crystal  symmetry  system  observed  theory  remark  result
BaNi5  P6/mmm  -  -  r2SCAN  -  states at the Fermi level 0.83 per eV per atom
Ag2PdIrF8  P-1  -  -  r2SCAN  -  energy above hull 25 meV/atom; cohesive energy 3.44 eV/atom; density 6.26 g/cm³; formation energy with spin-orbit coupling -1.458 eV/atom
(111)-oriented C12H16AgBF4N4O2 surface  P-4  top layer N (out of CN), then 2 H (out of CH2N), half a layer of C, HF, H, C3H3, half a layer of H and CH, from the bulk band edges  -  HSE06  -  surface electron affinity 1.25 eV
ScCr2Zn  P4mm  -  -  r2SCAN  -  net moment 0.00 μB/atom
Fe2Ni8Al  C2/m  -  -  r2SCAN  -  log moment slope with log volume 0.76; hydrostatic bulk modulus 199 GPa
Sr2PdLiAs2  Pmma  -  -  MACE-MPA-0 (machine-learned potential)  -  bulk modulus 51 GPa
CaPtGa6  P4/mmm  -  -  MACE-MPA-0 (machine-learned potential)  -  volume 19.7 Å³/atom
Ba2YInS5  Cmc2_1  -  -  r2SCAN+rVV10  -  electrons per atom (filled shells, S 3p) 5.0; band centre from the valence band top (filled shells, S 3p) -1.48 eV
Sr3CaHf4O12  Pm  Sr on the Ca site, at the allowed chemical potentials that minimize its formation energy  -  r2SCAN with HSE06 band edges  further charges may be stable; Its formation energy is below zero at every Fermi level, so either the crystal takes up this defect in bulk, or a competing phase that would limit it isn't listed  formation energy with Fermi level at valence band top (charge 0) -0.14 eV
V2Ni8Rh  C2/m  -  -  r2SCAN  -  calculated band gap 0.00 eV
Tl3MnSb2S6  P-1  -  -  r2SCAN  -  distance to the next valence band of its spin 0.15 eV
Pd8InSn2  C2/m  -  -  r2SCAN  -  unscreened plasma energy of free electrons 5.55 eV; least unscreened plasma energy over polarisations 5.41 eV; plasmonic quality −ε1/ε2 at 633 nm 0.37; sunlight absorbed by an opaque piece 35 %; daylight through a 10 nm film 31 %; width of hyperbolic range 0.00 eV
Zr2Ir2Al  Immm  -  -  r2SCAN  -  resistivity times mean free path along worst axis 19.1 ×10⁻¹⁶ Ω m²
ScMnGe2  Pbam  -  -  r2SCAN  -  bulk modulus 84 GPa
Sr2Fe3O3Se2  Pbam  -  -  r2SCAN  -  hole mass (along a) 19 m_e; hole mass (along c) 29 m_e; hole mass (along b) 36 m_e
NdB4 (neodymium tetraboride)  P4/mbm  -  -  r2SCAN  -  colour CIELAB (L*) 65; colour CIELAB (a*) 7; colour CIELAB (b*) 1; colour CIELAB (C*) 7
ZrSb2 (zirconium diantimonide)  Pnnm  -  -  r2SCAN  -  resistivity times mean free path along worst axis 134 ×10⁻¹⁶ Ω m²
BaGe2 (barium digermanide)  Pnma  -  -  a fit to the RPA's screening (on r2SCAN's bands)  -  inverse range of the screening 1.15 Å⁻¹
In3Se4  P-43m  -  -  r2SCAN  -  density of states within about 0.4 eV of the Fermi level 0.342 states/eV per atom
NbNiIn  F-43m  absolute temperature 300 K  -  r2SCAN  -  cubic forces at classical thermal displacements percent of harmonic 13; four phonon percent of heat carrying phonons scattering 4; tunnelling percent of conductivity 1
MnGa2TeO8  Cmmm  absolute temperature 600 K  -  r2SCAN+U  -  median speed (heat carriers along the worst direction) 2.8 km/s; median lifetime (heat carriers along the worst direction) 4.3 ps
h-BN  P63/mmc  S on N's site  -  HSE06  -  zero phonon line (hole capture at charge 0) 3.98 eV; relaxation energy (hole capture at charge 0) 0.61 eV; mean phonon energy (hole capture at charge 0) 94 meV; lower bound on the Huang Rhys factor (hole capture at charge 0) 6.5; classical barrier to nonradiative capture (hole capture at charge 0) 4.62 eV; emission peak if radiative (hole capture at charge 0) 3.37 eV
Cu8SnS8  P-4m2  -  -  r2SCAN  -  energy of formation -0.35 eV/atom
La4NiCu3  Pmm2  -  -  r2SCAN  -  hydrostatic bulk modulus 48.2 GPa
AgCuHgSiTe4  I-4  -  -  r2SCAN  -  lowest optical phonon at the zone centre (negative if imaginary) 27.41 cm⁻¹
Ca4NiO6  R-3c  (10-11) surface, ending in half a plane of Ni over O  -  r2SCAN+U  -  tensile surface stress averaged over directions 0.9 N/m
CrSnSe2  I4/mmm  -  -  r2SCAN  -  energy of formation -0.43 eV/atom
(10-13)-oriented YZnGe surface  P6_3/mmc  -  -  r2SCAN  -  surface energy 1.31 J/m2
RhPt12Sb3  P4/mmm  121Sb Mössbauer spectrum  -  r2SCAN  -  mean isomer shift against InSb 0.73 mm/s
Si4C3Ge  P-43m  (001) biaxial strain, ε = +3%  -  PBEsol  -  calculated band gap 0.00 eV
wolframite-type scandium niobate  -  interstitial H atom, at the allowed chemical potentials that minimize its formation energy  -  r2SCAN with HSE06 band edges  further charges may be stable  formation energy with Fermi level in mid gap 0.11 eV
MnCoRhSb  F-43m  -  MnCoRhSb (alloy, F-43m): saturation moment per atom 1.375 μB (5 K, SQUID magnetometry)  r2SCAN  -  magnetisation 1.19 T; spin polarisation at Fermi level 100 %